{"formula": "ZnIn2Te4 (zinc indium telluride)", "sg": "I-4", "xc": "BEEF-vdW", "volume [Å³ per atom]": 36}
{"formula": "As2Se3 (arsenic(III) selenide)", "sg": "C2/m", "observed": "volume 23.13 Å³/atom (diffraction)", "xc": "SevenNet-0+D3(BJ) (machine-learned potential)", "volume [Å³ per atom]": 23}
{"formula": "TaNi2Ga", "sg": "Fm-3m", "observed": "volume 13.05 Å³/atom (diffraction)", "xc": "PET-OMat-S (machine-learned potential)", "volume [Å³ per atom]": 13}
{"formula": "Ba2PtZn6", "sg": "P-3m1", "xc": "DFT-r2SCAN", "volume [Å³ per atom]": 23}
{"formula": "Co3Cu", "sg": "P-6m2", "xc": "EAM (force field)", "volume [Å³ per atom]": 11}
{"formula": "ZnIn2SnP4", "sg": "I-4", "xc": "r2SCAN+rVV10", "volume [Å³ per atom]": 24}
{"formula": "NbV3Rh12", "sg": "Im-3m", "xc": "PET-MAD-S 1.6 (machine-learned potential)", "volume [Å³ per atom]": 14}
{"formula": "IrAgNi2Al4", "sg": "R-3m", "xc": "HISS+SOC", "volume [Å³ per atom]": 13}
{"formula": "B1 yttrium mononitride", "observed": "volume 14.65 Å³/atom (diffraction)", "xc": "DFT-PBE", "volume [Å³ per atom]": 15}
{"formula": "BaCo12B6", "sg": "R-3m", "xc": "DFT-r2SCAN", "volume [Å³ per atom]": 10}
{"formula": "half-Heusler TiCoSn", "observed": "volume 18.08 Å³/atom (diffraction)", "xc": "r2SCAN0", "volume [Å³ per atom]": 18}
{"formula": "NbPt2Zn", "sg": "P4/mmm", "xc": "DFT-r2SCAN", "volume [Å³ per atom]": 15}
{"formula": "Pd2ZnAl", "sg": "P4/mmm", "xc": "PET-OMat-S (machine-learned potential)", "volume [Å³ per atom]": 15}
{"formula": "Ca3Ga2Si3", "sg": "Cmcm", "xc": "DFT-r2SCAN", "volume [Å³ per atom]": 22}
{"formula": "TaWN2", "sg": "P-6m2", "xc": "optB88-vdW", "volume [Å³ per atom]": 11}
{"formula": "fergusonite lutetium orthoniobate", "sg": "C2/c", "xc": "MACE-MPA-0+D3(BJ) (machine-learned potential)", "volume [Å³ per atom]": 12}